{"formula": "α-VIr", "sg": "Cmmm, no. 65", "case": "uniaxial [010] strain of -1.2%", "xc": "PET-OMat-S (machine-learned potential)", "minimum optical phonon frequency ω_min at the Γ point (imaginary modes negative) [cm-1]": 105.3}
{"formula": "Hf2Zr2S5Se3", "sg": "Pm, no. 6", "case": "+1.5% shear deformation between [100] and [010]", "xc": "rev-vdW-DF2", "CBM effective mass [m_0]": 0.42}
{"formula": "ScMgPtGa", "sg": "F-43m, no. 216", "xc": "r2SCAN meta-GGA", "B0 [GPa]": 106}
{"formula": "Mg4Se3S", "sg": "R3m", "xc": "r²SCAN+rVV10", "average phonon frequency of the Mg atoms [cm-1]": 255, "average phonon frequency of the Se atoms [cm-1]": 136, "average phonon frequency of the S atoms [cm-1]": 226}
{"formula": "La2Ir2AsPO2", "sg": "P4mm, no. 99", "xc": "r2SCAN meta-GGA", "Fermi-level DOS projected onto O 2p orbitals (per eV per O atom)": 0.033}
{"formula": "Mg2TaN3", "sg": "C2/m", "xc": "r2SCAN meta-GGA", "remark": "without LO-TO splitting", "top zone-centre optical mode [cm-1]": 730}
{"formula": "Sr2ZnMnO2S2", "sg": "P3m1, no. 156", "xc": "r2SCAN meta-GGA", "E above hull [meV per atom]": 23, "cohesive energy (E_coh) [eV per atom]": 4.59, "D_calc [g/cc]": 4.17}
{"formula": "Cu2B2SeS3", "sg": "C2", "case": "F on Se's site, in the growth that favours it most", "xc": "r²SCAN with HSE06 band edges", "energy of formation for net charge +1 with the electron chemical potential at the VBM [eV]": 0.70, "energy of formation for net charge 0 with the electron chemical potential at the VBM [eV]": 2.23, "energy of formation for net charge -1 with the electron chemical potential at the VBM [eV]": 4.05, "energy of formation for net charge -2 with the electron chemical potential at the VBM [eV]": 6.44, "energy of formation for net charge -3 with the electron chemical potential at the VBM [eV]": 8.95}
{"formula": "SrSn2P2", "sg": "R-3m, no. 166", "xc": "r²SCAN+rVV10", "interband contribution to ε2 at 0.5 eV": 1.6, "interband contribution to ε2 at 0.75 eV": 3.5, "interband contribution to ε2 at 1 eV": 5.9, "interband contribution to ε2 at 1.25 eV": 10, "interband contribution to ε2 at 1.5 eV": 14, "interband contribution to ε2 at 2 eV": 12}
{"formula": "hcp Tm", "sg": "P63/mmc", "xc": "Meep, on r²SCAN", "extinction ratio of the wire grid at 365 nm [dB]": 25.3, "transmission of the wire grid at 365 nm [%]": 68}
{"formula": "NaBa2AlO4", "sg": "P2_13, no. 198", "xc": "HSE06 hybrid DFT", "calculated band gap [eV]": 4.32}
{"formula": "Zn2CoPoO6", "sg": "C2/c", "xc": "r²SCAN+U", "Weiss temperature θW [K]": 2.6}
{"formula": "FeNi", "sg": "Fd-3m", "xc": "r2SCAN meta-GGA", "volume [Å^3/atom]": 11.2, "experiment": "FeNi (P4/mmm): volume 11.49 Å³/atom (diffraction)"}
{"formula": "Bi2O2Se", "sg": "I4/mmm, no. 139", "case": "uniaxial [001] strain of +1.5%", "xc": "DFT (PBEsol)", "minimum optical phonon frequency ω_min at the Γ point (imaginary modes negative) [cm-1]": 52.26, "mean κ_lat (T = 300 K) [W/mK]": 2.505, "c-axis lattice thermal conductivity at 300 K [W/mK]": 1.258, "κl,avg (300 K, no isotope scattering) [W/mK]": 2.518, "experiment": "unstrained Bi2O2Se (I4/mmm): thermal conductivity 1 W/(m K) (polycrystal, 295 K, measured total); unstrained Bi2O2Se (I4/mmm): thermal conductivity 0.92 W/(m K) (single crystal, along c, 300 K, frequency-domain thermoreflectance)"}
{"formula": "WMo2C3", "sg": "P-62m, no. 189", "case": "neutral Mo-on-W antisite, 36-site supercell, all Δμ = 0 relative to the elemental phases", "xc": "SCAN+rVV10", "remark": "doubtful: it includes the strain energy of another functional's geometry", "formation energy E_f [eV]": -0.07}
{"formula": "SrCu2InS4", "sg": "I-42m", "xc": "r2SCAN meta-GGA", "intraband plasma frequency [eV]": 2.20, "rms band velocity at the Fermi level [×10⁵ m/s]": 2.79, "ρλ [×10⁻¹⁶ Ω m²]": 31.7, "ωp,min [eV]": 1.17, "largest principal plasma frequency [eV]": 2.57, "ρ0λ along the best axis [×10⁻¹⁶ Ω m²]": 23.9}
{"formula": "InSnICl2", "sg": "P1, no. 1", "xc": "r²SCAN+rVV10 shifted to the HSE06 gap", "index of refraction at 30° to the a-axis for a wavelength of 589 nm": 2.48, "n(589 nm) at 16° from the b axis": 2.51, "n(589 nm) at 47° from c": 2.82}
{"formula": "Ti5WZn4", "sg": "P4/mmm, no. 123", "xc": "r2SCAN meta-GGA", "intraband plasma frequency [eV]": 2.63, "rms band velocity at the Fermi level [×10⁵ m/s]": 2.87, "ρλ [×10⁻¹⁶ Ω m²]": 21.9, "ωp,min [eV]": 1.68, "largest principal plasma frequency [eV]": 2.99, "ρ0λ along the best axis [×10⁻¹⁶ Ω m²]": 17.1}
{"formula": "BaMnSbF", "sg": "P4/nmm, no. 129", "xc": "r²SCAN+rVV10", "E above hull [meV per atom]": 0.0, "cohesive energy (E_coh) [eV per atom]": 4.44, "D_calc [g/cc]": 5.72, "formation energy per atom including spin-orbit coupling [eV per atom]": -2.101}
{"formula": "PrCd3(2 1 1) slab", "sg": "Fm-3m, no. 225", "xc": "r2SCAN meta-GGA", "surface formation energy [J/m^2]": 0.89}
{"formula": "Cmcm HfGe2(010) on Cmc21 Bi2GeO5(100)", "xc": "r²SCAN+rVV10", "remark": "this method failed a lab check: work of separation", "W_sep [J/m^2]": 2.53}
{"formula": "BeSi2O5", "sg": "Aem2, no. 39", "xc": "HSE06 hybrid DFT", "calculated direct gap Eg^dir [eV]": 8.05}
{"formula": "Mg2ZnN2", "sg": "I4/mmm, no. 139", "case": "holes in the valence band", "xc": "r²SCAN with spin–orbit coupling", "remark": "The undoped crystal's own electrons and holes change the coefficient by 10 μV/K or more up to 10¹⁸ per cm³ at 600 K and up to 10¹⁹ at 900 K, and the second set's often at heavier doping and lower temperature too. Those values, of which some even have their sign reversed, hang on the gap, and on giving electrons and holes the same relaxation time. r2SCAN usually makes a gap too narrow. HSE06 gives these bands a gap of 1.33 eV", "S (300 K, doping 1e+18 cm⁻³) [μV/K]": 686, "S (300 K, doping 1e+19 cm⁻³) [μV/K]": 488, "S (300 K, doping 1e+20 cm⁻³) [μV/K]": 291, "S (300 K, doping 1e+21 cm⁻³) [μV/K]": 113}
{"formula": "Zr5Sb3As", "sg": "P63/mcm", "xc": "r2SCAN meta-GGA", "room-temperature resistivity [μΩ cm]": 76.0}